Sr4Ga2Si5 [P2/m] by DFT-r2SCAN → plasma frequency 3.14 eV, rms Fermi velocity 5.42 ×10⁵ m/s, resistivity times mean free path 29.2 ×10⁻¹⁶ Ω m², lowest plasma frequency 2.88 eV, highest plasma frequency 3.46 eV, resistivity times mean free path along best axis 26.1 ×10⁻¹⁶ Ω m²
ThCr2Si2-type GdIr2Si2 by PBEsol+U → net magnetic moment 0.00 μB/atom
MgHg2ZnTe4 [Pmm2] by DFT-r2SCAN → lowest optical phonon at the zone centre (negative if imaginary) 23.39 cm⁻¹
Fr3KH4 [Cmmm] by DFT-HSE06 → theoretical least direct gap 2.60 eV, theoretical band gap with spin-orbit coupling 2.52 eV, theoretical least direct gap with spin-orbit coupling 2.52 eV
B2 iron rhodium, (100) slab, half a layer of Fe termination above Rh by DFT-r2SCAN → surface energy 2.59 J/m2
disodium trithiocarbonate [C2/c], n-type conduction by r2SCAN + SOC → highest power factor over relaxation time (300 K) 8.7 ×10¹⁰ W/(m K² s), highest power factor over relaxation time (600 K) 19 ×10¹⁰ W/(m K² s), highest power factor over relaxation time (900 K) 28 ×10¹⁰ W/(m K² s)
CaTiSiO5 [C2/c] by DFT-r2SCAN → field gradient Vzz (Ca) 5.28 ×10²¹ V/m², field gradient's asymmetry (Ca) 0.55, quadrupole coupling size (Ca) 5.21 MHz, highest NQR line (Ca) 1.08 MHz, field gradient Vzz (Ti) -8.92 ×10²¹ V/m², field gradient's asymmetry (Ti) 0.33
rhombohedral diantimony tritelluride [R-3m] by r2SCAN+rVV10 → thermal pressure at 300 K (a) 1.7 MPa/K, thermal pressure at 300 K (b) 1.7 MPa/K, thermal pressure at 300 K (c) 1.1 MPa/K
FeSnF6 [R-3] by DFT-PBEsol → lowest optical phonon at the zone centre (negative if imaginary) 89.44 cm⁻¹
IrCo2Ni [P4/mmm], Mn substituting for Co, 12.5% Mn by PBEsol+DMFT → largest lasting moment of a d shell in the paramagnet 3.210 μB, largest instantaneous moment of a d shell 3.471 μB
Cu3Au(111)/OsO2(110) interface by r2SCAN+rVV10 → work of separation 1.74 J/m², work of adhesion (at most twice the metal's surface energy) 1.74 J/m², contact angle 86 degrees, spacing 1.53 Å
FrLa2F7 [Cmmm] by DFT-HSE06 → theoretical band gap 8.13 eV
MgCuP [F-43m] by DFT-r2SCAN → bulk over shear modulus 2.02, longitudinal sound speed 5.96 km/s, transverse sound speed 3.26 km/s, mean sound speed 3.63 km/s, Debye temperature 427 K, minimum lattice thermal conductivity 1.1 W/(m K)
C14 MgCo2, (0001) slab, half a layer of Co termination above Mg by DFT-r2SCAN → work function 3.39 eV
K3Mg2CoF9 [P-3m1] by r2SCAN+U → mean spins with what they induce (Co) 3 μB
YFePdGe2 [I-4m2] by DFT-r2SCAN → nearest neighbours (Ge–Ge) 2.46 Å, nearest neighbours (Fe–Ge) 2.47 Å, nearest neighbours (Pd–Ge) 2.47 Å, nearest neighbours (Y–Ge) 3.16 Å
AgSn2GeSe4 [P2/m] by DFT-r2SCAN → band centre from the Fermi level (filled shells, Ge 4s) -7.29 eV, electrons per atom (filled shells, Ge 4p) 1.9, electrons per atom (filled shells, Se 4p) 4.5, band centre from the Fermi level (filled shells, Se 4p) -3.34 eV
HfZrSn2Se8 [P-3m1], As_Se (site 2 of 4), substituted fraction x = 1/24 by r2SCAN+D3(BJ) (remark: doubtful: the moment doesn't fit the electron count, so bands are partly filled on this k-mesh) → net spin moment of the cell 0.758 μB, largest spin moment on one atom 0.142 μB
Sc3Ga5O12 [Ia-3d], Sc_Ga, 16a site (0, 0, 0), most favorable growth conditions for the defect by r2SCAN with HSE06 band edges (remark: further charges may be stable) → formation energy with Fermi level at valence band top (charge 0) 0.43 eV
MgNb4VO12 [P1] by r2SCAN+U → electron mass (at 2° from b) 0.88 m_e, electron mass (at 2° from the normal to the bc plane) 1.4 m_e, electron mass (normal to the ab plane) 16 m_e
Gd3ReO7 [Cmcm] by DFT-r2SCAN → volume 13.2 Å³/atom; vs experimental value: volume = 13.27 Å³/atom (diffraction)
silver neptunyl(V) selenite [P2_1/c] by r2SCAN+U → sizes of spin moments (with spin-orbit coupling, Np) 1.52 μB
titanium(IV) selenide [P6_3mc], (0001)-plane biaxial strain: +0.8% by HSE06+D3(BJ) → density of states within about 0.2 eV of the Fermi level 0.174 states/eV per atom, energy relative to the unstrained cell 0.944 meV/atom, mean in-plane stress, positive in tension 1.005 GPa
Gd2AlGe2 [C2/c] by DFT-r2SCAN → log moment slope with log volume 0.02, hydrostatic bulk modulus 81.4 GPa
Rb3NpF8 [I4/mmm] by DFT-r2SCAN → energy above hull 0.0 meV/atom, cohesive energy 4.52 eV/atom, density 4.67 g/cm³, formation energy with spin-orbit coupling -3.403 eV/atom
Li2Y2NpS6 [C2/m] by DFT-r2SCAN → formation energy -2.03 eV/atom
AlB2N2P [I-4m2] by PET-OMAD-S (machine-learned potential) (remark: without LO-TO splitting) → highest zone-center phonon frequency 898 cm-1
V2Ga2Al7 [C2/m] by DFT-r2SCAN → shear modulus 59.7 GPa, Young's modulus 150 GPa, Poisson ratio 0.26, density 4.19 g/cm³, hydrostatic bulk modulus 103 GPa, universal anisotropy index 0.26
La4O [Pm-3m] by DFT-PBEsol → Poisson's ratio (Hill average) 0.256, longitudinal speed of sound in a polycrystal 3.645 km/s, transverse speed of sound in a polycrystal 2.087 km/s, elastic Debye temperature 231.5 K
BaIn4Sn3 [P4/mmm] by DFT-r2SCAN → states at the Fermi level 0.31 per eV per atom
AlWO4 [C2/m], Cl_O, 4i position, fractional coordinates 0.1, 0, 0.8 by DFT-HSE06 (remark: further charges may be stable) → transition level above valence band (+1/0) 1.77 eV, transition level below conduction band (+1/0) 0.57 eV
AuCu3-type YPd3 by sX-LDA → theoretical band gap 0.00 eV; vs experimental value: band gap = 0 eV (a metal, no gap)